DFT results

Measurements on Bi2MnTe4 (R-3m) find an ordered moment of 4.04 μB (for Mn, 10 K, neutron powder diffraction).
Task: estimate the SCAN result for manganese bismuth telluride in R-3m.
Answer: site-resolved spin magnetic moment of Mn 4.42 μ_B